Computed values

According to B3LYP, tetraindium triselenide (Pnnm, #58) (remark: it relaxed far from the starting structure) has a lattice constant a of 12.808 Å, a lattice constant b of 17.054 Å and a lattice constant c of 4.161 Å. When it is measured, a = 15.297, b = 12.308, c = 4.081 Å (orthorhombic layered, X-ray diffraction, on the paper's own axes).
At the r²SCAN+rVV10 level, 2H-WTe2 (P63/mmc) (-1.5% uniaxial strain along [11-20]) shows a lattice constant a of 3.539 Å, a lattice constant c of 14.29 Å, a density of 9.493 g/cm³, a mean distance to the nearest neighbour of 2.719 Å, a shortest distance from Te to its first shell of neighbours of 2.719 Å and a longest distance from Te to its first shell of neighbours of 2.730 Å. When unstrained WTe2 (Pmn21) is measured, the density is 9.43 g/cm³.